First-principles data

Formula  Symmetry  System  measured  Functional  Remark  Result
AsClHg3S4  P63mc  -  -  r²SCAN+rVV10  -  ρ 6.43 g/cm³; energy relative to the most stable decomposition products 7 meV per atom; cohesive energy (E_coh) 2.44 eV/atom
C3I9Y8  C2/m  -  -  LDA  -  magnetic moment 0.00 μB/atom
tetragonal GeS2  I-42d  -  volume = 22.88 Å³/atom (diffraction)  PET-MAD-S 1.6 (machine-learned potential)  -  V/N 24.3 Å3/atom
α-LiFeO2-type InLiO2  -  -  -  r2SCAN  -  V/N 10.9 Å3/atom
Cd3Y  Cmcm  -  volume = 23.13 Å³/atom (diffraction)  r2SCAN  -  V/N 23.3 Å3/atom
BiCuS2  Pnma  -  -  r²SCAN+D4, averaged at 300 K  -  average effective mass of holes 2.341 m_e
LiI  Fm-3m  +1.5% biaxial strain in the (001) plane  -  PBEsol  doubtful  conduction-band effective mass 0.28 m_e
AlMg  P4/mmm  -  -  r2SCAN  -  magnetic moment 0.00 μB/atom
half-Heusler NiSbSc  -  at a pressure of 10 GPa  -  LDA (VWN)  -  conduction-band effective mass 0.78 m_e
fluorite-type H2La  Fm-3m  -  H2La (Fm-3m): plasma energy = 3.88 eV (film, ellipsometry)  r2SCAN  -  near-Fermi-level density of states (DOS, window half-width ≈ 0.2 eV) 0.304 states/eV per atom; average electron speed at the Fermi level 5.336 10⁵ m/s; direction-averaged ωp 3.979 eV; direction-averaged ρλ 17.28 10⁻¹⁶ Ω m²
PtS4Sn  P2/m  two-dimensional crystal, 1 ML  -  vdW-DF-cx  -  energy of cleavage 0.39 J m-2
MnFe4CoSi2  R3m  -  -  r2SCAN  -  ρ 7.37 g/cm³; energy relative to the most stable decomposition products 55 meV per atom; cohesive energy (E_coh) 4.74 eV/atom; N(EF) 0.56 per eV per atom
MnO2Rb  P-4  -  -  r2SCAN  -  ρ 4.31 g/cm³; energy relative to the most stable decomposition products 118 meV per atom; cohesive energy (E_coh) 4.26 eV/atom; N(EF) 0.21 per eV per atom
ScTc3C  Pm-3m  (100) surface  -  PBEsol  -  surface energy 2.53 J m-2
NaAgSe  P42/mmc  -  -  r2SCAN  -  formation energy per atom -0.67 eV/atom
S4SnZr  C2/m  two-dimensional crystal, 1 ML  -  LDA  -  energy of cleavage 0.26 J m-2